DFT results

1. Co2O3 (space group R-3c, No. 167): hybrid DFT (HSE06) (remark: with a line 82% as strong at 644 cm⁻¹) wavenumber of the strongest Raman band above 50 cm⁻¹ at the HSE06 level 478 cm-1
2. Ca2AgAu3In2 (space group P-4m2): MACE-MPA-0 (machine-learned potential) average volume per atom 21.9 A^3/atom
3. ZnTaO3F (space group P-1, No. 2), conduction-band electrons: HSE06 + spin-orbit coupling Seebeck coefficient S at T = 900 K and doping concentration 1e+18 cm⁻³ -763 μV K⁻¹, Seebeck coefficient S at T = 900 K and doping concentration 1e+19 cm⁻³ -564 μV K⁻¹, Seebeck coefficient S at T = 900 K and doping concentration 1e+20 cm⁻³ -367 μV K⁻¹, Seebeck coefficient S at T = 900 K and doping concentration 1e+21 cm⁻³ -176 μV K⁻¹
4. NaAcPo2 (space group R-3m): r²SCAN+rVV10 sodium phonon band centre 116 cm-1, actinium phonon band centre 74 cm-1, polonium phonon band centre 65 cm-1
5. SrLaMgTaO6 (space group Pc, No. 7), nitrogen-on-oxygen substitution, Wyckoff site 2a, x = 0.5, y = 0.03, z = 0.71: r²SCAN with HSE06 band edges (remark: further charges may be stable) emission FWHM at room temperature for electron capture in charge state 0 0.71 eV
6. orthorhombic Cu3AsS4, bismuth-on-arsenic substitution, 1-in-4 replacement: hybrid DFT (HSE06) calculated maximum gap around the Fermi energy 1.076 eV, calculated gap between the highest occupied and lowest unoccupied levels 0.115 eV; vs measured: undoped Cu3AsS4 (Pmn21): band gap = 1.24 eV
7. YCuIn (space group P63/mmc, No. 194): hybrid DFT (HSE06) softest optical mode frequency at q = 0 (negative if unstable) 41.87 cm-1
8. ordered Sn0.25Si0.25Ge0.5 (space group R3m, No. 160), (0001) biaxial strain, ε = +3%: AM05 density of states within about 0.2 eV of the Fermi energy 0.065 states/eV per atom, strain energy E_s 18.81 meV per atom, mean in-plane stress (negative in compression) 3.764 GPa
9. HfZr2O (space group Pnna, No. 52): DFT (r2SCAN) (remark: metallic, and in good metals electrons carry most of the heat) κ_e (Wiedemann–Franz, 300 K) 16 W/mK, Pugh's ductility index (B/G) 1.87, compressional wave velocity 5.33 km/s, S-wave velocity V_S 2.97 km/s, mean acoustic wave velocity 3.31 km/s, Debye temperature θ_D 378 K, minimum phonon thermal conductivity 0.92 W/mK
10. La4Bi2S9 (space group Pnma, No. 62), native sulfur interstitial, optimal growth conditions for forming the defect: r²SCAN+rVV10 with HSE06 band edges (remark: further charges may be stable) defect formation energy of the 0 charge state for E_F at the valence band edge 1.50 eV, defect formation energy of the -1 charge state for E_F at the valence band edge 3.73 eV, defect formation energy of the -2 charge state for E_F at the valence band edge 4.88 eV
11. La3Ni3Al (space group Cmcm, No. 63): DFT (r2SCAN) principal EFG component V_zz at the Al site 1.92 ×10²¹ V/m², aluminum electric field gradient (EFG) asymmetry parameter 0.59, absolute value of eQV_zz/h at the aluminum nucleus 6.81 MHz, maximum aluminum nuclear quadrupole resonance (NQR) frequency 1.93 MHz
12. SrBeGeO4 (space group I-4, No. 82): DFT (r2SCAN) principal EFG component V_zz at the Sr site 4.64 ×10²¹ V/m², strontium electric field gradient (EFG) asymmetry parameter 0.00, absolute value of eQV_zz/h at the strontium nucleus 34.2 MHz, maximum strontium nuclear quadrupole resonance (NQR) frequency 5.70 MHz, principal EFG component V_zz at the Be site 0.21 ×10²¹ V/m², beryllium electric field gradient (EFG) asymmetry parameter 0.00
13. SrRuAgP (space group P4/nmm): DFT (r2SCAN) hyperbolic bandwidth 0.00 eV, absorptive part ε_2 of the interband dielectric function averaged from 800 to 2500 nm 20
14. alpha-LiAlH4 (space group P21/c, No. 14): DFT (r2SCAN) electron effective mass along b 0.42 m_0, m_e* at 26° from [101] 0.63 m_0, m_e* at 3° from [10−1] 1.3 m_0
15. CaZnSi2O6 clinopyroxene: DFT (r2SCAN) mean Bader charge on calcium atoms 1.64 e, mean Bader charge on zinc atoms 1.43 e, mean Bader charge on silicon atoms 3.32 e, mean Bader charge on oxygen atoms -1.62 e
16. Na2FeO4 (space group Cmcm, No. 63): r²SCAN+U stiffness coefficient c11 77.8 GPa, stiffness coefficient c12 12.9 GPa, stiffness coefficient c13 31.4 GPa, stiffness coefficient c22 81.9 GPa, stiffness coefficient c23 34.8 GPa, stiffness coefficient c33 96.5 GPa